Calculated properties

Crystal; Space group; Case; Method; Remark; Result; observed
In2 O1 Y6; No. 225; wavelength: 555, thickness: 200; PBEsol; -; "minimum plasma energy over polarizations 2.98 eV; ratio of the second-largest to the largest principal plasma energy 1; spectral reflectance at 555 nm 56 %; Q_LSP (−ε′/ε″) at 555 nm 0.44; lightness in CIE L*a*b* colour space 79.8; a* value 1"; -
Zr2Ni2AlBi; I-42d; holes; r²SCAN + SOC; The undoped crystal's own electrons and holes change the coefficient by 10 μV/K or more up to 10¹⁹ per cm³ at 600 K and up to 10²⁰ at 900 K, and the second set's often at heavier doping and lower temperature too. Those values, of which some even have their sign reversed, hang on the gap, and on giving electrons and holes the same relaxation time. HSE06 gives these bands a gap of 0.68 eV; "thermopower S with 1e+18 carriers/cm³ at 300 K 721 μV K⁻¹; thermopower S with 1e+19 carriers/cm³ at 300 K 523 μV K⁻¹; thermopower S with 1e+20 carriers/cm³ at 300 K 327 μV K⁻¹; thermopower S with 1e+21 carriers/cm³ at 300 K 148 μV K⁻¹"; -
Al1 Fe6 Ge1; No. 166; (01-15) surface; r²SCAN; -; surface energy per unit area 2.02 J/m²; -
Au4 Ga1 Sb2 Sn1; No. 139; Mössbauer hyperfine parameters of 119Sn; r²SCAN; -; "isomer shift (IS) at the Sn site relative to CaSnO3 or SnO2 2.39 mm/s; Sn Mössbauer ΔEQ -1.30 mm/s; EFG tensor eigenvalue Vzz for Sn 15.7 ×10²¹ V/m²; EFG asymmetry (Sn) 0.00"; -
Rh1 Ta1 V1; No. 38; -; r²SCAN; -; worst-axis resistivity scaling figure of merit ρ0 × λ 19.9 ×10⁻¹⁶ Ω m²; -
pyrite-type manganese ditelluride; -; -; r²SCAN0; -; enthalpy of formation -0.62 eV per atom; formation enthalpy -30 kcal/mol (298 K)
Sc1 Zn2 Zr1; No. 123; -; r²SCAN; -; computed bandgap 0.00 eV; -
S4 Si1 Sr2; No. 11; -; diffusion Monte Carlo on cohesion (with LDA's fixed nodes); -; DMC atomization energy per atom 4.65 eV per atom; -
Hf1 O6 Sc1 Ta1; No. 102; -; r²SCAN; -; "ordinary refractive index 2.120; nc 2.239"; -
Al1 Fe1 Mn1; No. 107; -; r²SCAN; -; "reflectivity for light of wavelength 450 nm 46 %; reflectivity for light of wavelength 550 nm 49 %; reflectivity for light of wavelength 633 nm 53 %; reflectivity for light of wavelength 650 nm 53 %"; -
C1 Ni1 Zr2; No. 63; -; r²SCAN; -; "CIELAB lightness L* 77; color coordinate a* -3; CIELAB yellow-blue coordinate b* 2; chroma in the CIE L*a*b* colour space 3"; -
Au3 Ca1 Si1; No. 129; -; r²SCAN; -; "absorption cross section per unit volume of a small sphere in water from 400 to 700 nm 26 μm²/μm³; absorption cross section per unit volume of a small sphere in water from 700 to 1350 nm 6.0 μm²/μm³"; -
Ag2 Al1 In1 Sc4; No. 166; -; r²SCAN; -; "modulus of rigidity 39.1 GPa; modulus of elasticity in tension 101 GPa; Poisson's ratio ν 0.30; calculated density 5.41 g/cm³; bulk modulus −V(∂P/∂V) 82.8 GPa; AU 1.5"; -
O6 Sc1 Y3; No. 36; -; r²SCAN; -; "wavenumber ν̃ of the most intense IR line 309 cm^-1; integrated molar absorption coefficient of the strongest IR band 1311 km/mol; total IR intensity 8935 km/mol; ωLO,max 693 cm^-1"; -
elemental thallium; No. 229; non-spin-polarized; r²SCAN; -; enthalpy of formation 0.00 eV per atom; -
Ga1 O4 Sc1 Zn1; No. 160; -; r²SCAN; -; "formation energy relative to the convex hull 36 meV/atom; cohesive energy Ec 5.40 eV per atom; calculated density 5.14 g/cm³"; -
R-3m PtCoO2 (0001) deposited on P-3m1 Ge2Sb2Te5 (0001), lattice match 2; -; -; r²SCAN+rVV10 with HSE06 band edges; this method failed a lab check: a barrier's change between two metals on one substrate; "Schottky barrier height for electrons 0.0646 eV; Schottky barrier height for holes 0.268 eV"; -
As2 S1 Se2; No. 12; -; r²SCAN+rVV10 shifted to the HSE06 gap; -; "long-wavelength refractive index 3.83; clamped-ion dielectric permittivity ε(∞) 14.7; refractive index at 589 nm 4.56; Δn (long-wavelength limit) 0.783; birefringence (λ = 589 nm) 1.230; direct-transition absorption onset at α = 1 × 10⁴ cm⁻¹ 1.30 eV"; As2 S1 Se2 (amorphous): refractive index 2.7 (at 1550 nm)
Li1 Na3 Te6 U2; No. 12; -; HSE06; -; computed min. direct gap 1.56 eV; -
Al1 Na1 Te2; No. 5; -; r²SCAN; -; volume per atom 46.0 Å³/atom; -
Rb2 Sc1 Te4 Y1; No. 10; Ba-for-Rb substitution, Wyck. 1e, frac. coords 0.5 0.5 0, defect's lowest-energy growth limit; r²SCAN+rVV10 with HSE06 band edges; -; "E_form at the VBM (q = +1) -0.96 eV; E_form at the VBM (q = 0) 0.75 eV"; -
Ba3 K1 O12 Ta4; No. 229; -; r²SCAN; -; "transparency bandwidth above the lowest plasmon energy 2.95 eV; width of the spectral range with hyperbolic behavior 0.00 eV; CIE 1976 a,b chroma 79; lightness in CIE L*a*b* colour space 46; a* value 65; b* color value (+ yellow, − blue) 45"; -
half-Heusler TbPtSb; -; -; r²SCAN shifted to the HSE06 gap; 4f levels left out; "long-wavelength refractive index 3.99; clamped-ion dielectric permittivity ε(∞) 16.0; refractive index at 589 nm 4.88; direct-transition absorption onset at α = 1 × 10⁴ cm⁻¹ 0.87 eV; computed E_onset − Eg 0.06 eV; direct-transition absorption onset at α = 10 × 10⁴ cm⁻¹ 1.61 eV"; -
Mg3[BPO4(OH)3]2·6H2O; P-1; holes; r²SCAN + SOC; The holes are so heavy that they may hop rather than move in bands, which the calculation assumes; "thermopower S with 1e+18 carriers/cm³ at 300 K 748 μV K⁻¹; thermopower S with 1e+19 carriers/cm³ at 300 K 550 μV K⁻¹; thermopower S with 1e+20 carriers/cm³ at 300 K 352 μV K⁻¹; thermopower S with 1e+21 carriers/cm³ at 300 K 157 μV K⁻¹"; -
Ge1 Sc4 Te4; No. 12; at a temperature of 600 K; r²SCAN+rVV10; -; "lattice thermal conductivity 2.6 W/m-K; kL (no isotope scattering) 2.6 W/m-K; κ_lat (grain size 100 nm) 1.8 W/m-K; lattice thermal diffusivity 1.7 mm²/s; CV per unit volume 1.54 MJ/(m³ K); heat-capacity-weighted anharmonic linewidth (% of frequency) 2.5"; -
LaBiO3; R-3; -; GW (G0W0@r²SCAN); -; "computed min. direct gap 4.31 eV; spectral weight of the quasiparticle peak at the VBM 0.76; CBM quasiparticle weight Z 0.82; computed band gap in the presence of spin-orbit coupling 4.14 eV; computed smallest direct gap including spin–orbit coupling (SOC) 4.14 eV"; -
Si (001) with a SiO2 overlayer, graded model; -; -; r²SCAN with dielectric-dependent hybrid r²SCAN band edges; "the glass was annealed by switching bonds; doubtful; this method missed its lab check"; IPE barrier Φe 4.26 eV; -
Ga2 In1 Ir2; No. 127; -; r²SCAN; metallic, and in good metals electrons carry most of the heat; "B/G ratio 3.37; vl 4.34 km/s; transverse acoustic velocity 2.00 km/s; Debye velocity 2.25 km/s; T_Debye 267 K; lower limit of lattice thermal conductivity 0.73 W/m-K"; -
B4 Cu1 O10 Tm2; No. 14; -; r²SCAN; -; elastic constant C46 -2.4 GPa; -
Cu1 La2 O6 Rh1; No. 148; -; r²SCAN; -; "mean phonon frequency 289 cm^-1; Debye temperature ΘD based on the mean phonon frequency ⟨ω⟩ 555 K; widest gap in the phonon density of states 30 cm^-1; zero-point energy 53.8 meV/atom; mass-specific isochoric heat capacity at 298 K 0.382 kJ/(kg K)"; -
Si1 Sn2 Te6; No. 8; -; r²SCAN+rVV10; -; "calculated density 5.82 g/cm³; decomposition energy ΔEd (compound minus competing phases) 43 meV/atom; cohesive energy Ec 3.10 eV per atom; DOS at the Fermi level 0.30 per eV per atom"; -
A15 Nb3Sn; Pm-3n; -; optB86b-vdW; -; bulk modulus 173 GPa; bulk modulus 160 GPa (300 K)